Calculated properties

r²SCAN run on Ba(BF4)F (space group Amm2, No. 38) finished: hole mass (along c) = 6.1 m_e, hole mass (along b) = 8.0 m_e, hole mass (along a) = 23 m_e
r²SCAN run on intermetallic Sr3In9Sn2 (space group Immm, No. 71), tin-119 Mössbauer spectra finished: isomer shift against CaSnO3 or SnO2 (Sn) = 2.57 mm/s, quadrupole splitting (Sn) = 0.82 mm/s, field gradient Vzz (Sn) = -9.51 ×10²¹ V/m², field gradient's asymmetry (Sn) = 0.46
r²SCAN run on intermetallic YCoGa2 (space group Cmmm, No. 65) finished: field gradient Vzz (Y) = 3.79 ×10²¹ V/m², field gradient's asymmetry (Y) = 0.19, field gradient Vzz (Co) = -5.27 ×10²¹ V/m², field gradient's asymmetry (Co) = 0.28, quadrupole coupling size (Co) = 53.6 MHz, highest NQR line (Co) = 11.4 MHz
r²SCAN run on Hf2Ti6C5 (hafnium titanium carbide) (space group Cm, No. 8), neutral C monovacancy (site 1 of 4), 26-atom simulation cell, with respect to the elemental phases finished: formation energy = 3.27 eV
r²SCAN run on dipalladium silicide (space group R-3m, No. 166) finished: volume = 14.8 Å³/atom; vs observed: Pd2Si (P-62m): volume 13.94 Å³/atom (diffraction)
MACE-MPA-0 (machine-learned potential) run on AgAuGa2S8 (silver gold gallium sulfide) (space group P-1, No. 2) finished: shear modulus (Hill average) = 17.25 GPa, Young's modulus (Hill average) = 43.37 GPa, Poisson's ratio (Hill average) = 0.257, longitudinal speed of sound in a polycrystal = 3.319 km/s, transverse speed of sound in a polycrystal = 1.898 km/s, elastic Debye temperature = 230.3 K
r²SCAN run on YPd4 (space group Imma) finished: mean Bader basin volume (Y) = 13.4 Å³, mean Bader basin volume (Pd) = 17.9 Å³
r²SCAN with HSE06 band edges run on ZrCuSiAs-type LaZnAsO (space group P4/nmm, No. 129), As monovacancy, at the chemical potential limit most favorable to the defect finished: formation energy with Fermi level in mid gap = 0.81 eV
r²SCAN, from the optical spectrum run on MgCu3 (space group Pm-3m) finished: plasma energy of the free electrons = 8.83 eV
r²SCAN run on In(SeO3)Br (space group Pnma, No. 62) finished: net magnetic moment = 0.00 μB/atom
r²SCAN run on CsRbAl2S4 (cesium rubidium aluminum sulfide) (space group C2, No. 5), ε = -3% along [010], all other strain components zero finished: calculated smallest direct gap = 4.063 eV
r²SCAN run on Ni5Ga3Ge2 (nickel gallium germanide) (space group Cmcm, No. 63) finished: formation energy = -0.34 eV/atom
r²SCAN with the coupling to phonons run on Ti4GaN2 (titanium gallium nitride) (space group Cmcm, No. 63) finished: Sommerfeld coefficient γ in r2SCAN = 9.75 mJ/(mol K²)
rev-vdW-DF2 run on Sn2PtSe6 (space group R-3), sheet, 2 layers finished: cleavage energy = 0.29 J/m2
r²SCAN run on Co2NiPt8 (space group C2/m) finished: states at the Fermi level = 0.90 per eV per atom
r²SCAN run on RbMnScTe3 (rubidium manganese scandium telluride) (space group Cmcm, No. 63) finished: mean spins with what they induce (Mn) = 4.86 μB
HSE run on Ti6Ga2BC (space group C2/m, No. 12) finished: density of states within about 0.4 eV of the Fermi level = 0.446 states/eV per atom, shear modulus (Hill average) = 114.2 GPa, Young's modulus (Hill average) = 274.1 GPa, highest zone-centre vibration of the computed cell = 657.5 cm⁻¹, energy of mixing from Ti3GaC and Ti3GaB in the Cmcm structure = -0.760 meV/atom, Poisson's ratio (Hill average) = 0.200
r²SCAN+rVV10 run on La4GaSeS2 (space group P2/m, No. 10) finished: resistivity times mean free path along worst axis = 30.6 ×10⁻¹⁶ Ω m²
HISS run on hexagonal molybdenum monophosphide (remark: without LO-TO splitting) finished: highest zone-center phonon frequency = 437 cm-1; vs observed: highest zone-centre phonon 409 cm⁻¹ (single crystal, Raman at room temperature)
r²SCAN+rVV10 with HSE06 band edges run on cubic ZnSe(100)/emplectite BiCuS2(001) heterostructure finished: valence offset (film less substrate) = 0.56 eV, conduction offset (film less substrate) = 1.70 eV
HSE run on SrAg2SiTe4 (space group I222, No. 23) finished: formation energy = -0.59 eV/atom
r²SCAN run on intermetallic Mg2Pd4Sn3 (space group C2/m, No. 12), tin-119 Mössbauer spectra finished: mean isomer shift against CaSnO3 or SnO2 = 1.67 mm/s
r²SCAN run on FePd5 (space group Cmmm), (131) surface finished: surface energy = 1.58 J/m2
r²SCAN run on Hf4Bi2SbAs (space group P-3m1, No. 164) finished: states at the Fermi level = 0.28 per eV per atom
r²SCAN+rVV10 run on Zn2Pd2W3MoS16 (space group Cmm2, No. 35), neutral Mo monovacancy finished: change of the net moment by a vacancy = 0.00 μB
r²SCAN with HSE06 band edges run on Ba2Mg3F10 (space group C2/m), Ba on Mg's site, site 4i at 0.43 0 0.55 finished: zero phonon line (electron capture at charge +1) = 6.69 eV, relaxation energy (electron capture at charge +1) = 2.56 eV, mean phonon energy (electron capture at charge +1) = 57 meV, lower bound on the Huang Rhys factor (electron capture at charge +1) = 45.0, classical barrier to nonradiative capture (electron capture at charge +1) = 1.67 eV, emission peak if radiative (electron capture at charge +1) = 4.13 eV
WC run on CaAlAg4 (space group F-43m) finished: density of states within about 0.2 eV of the Fermi level = 0.485 states/eV per atom
r²SCAN+rVV10 run on layered LiNbO2(0001)/orthorhombic As2O5(101) finished: work of separation = 2.01 J/m², shortest distance across = 1.81 Å, interface dipole = -3.91 eV
r²SCAN+rVV10 run on C11H11BrN2O2 (space group P21, No. 4) finished: mean electron effective mass = 2.50 m_e
GGA-PBEsol run on Sr2SbSnP (space group P-1), Cd substituting for Sb, 1 in 6 finished: calculated gap between filled and empty levels = 0.000 eV
HSE run on AgMgPS2O2 (space group C2, No. 5) finished: mean distance from the Mg site to its 2 nearest neighbours = 1.944 Å
r²SCAN run on Li2LaTbO2Se2 (space group P4mm) finished: volume = 18.0 Å³/atom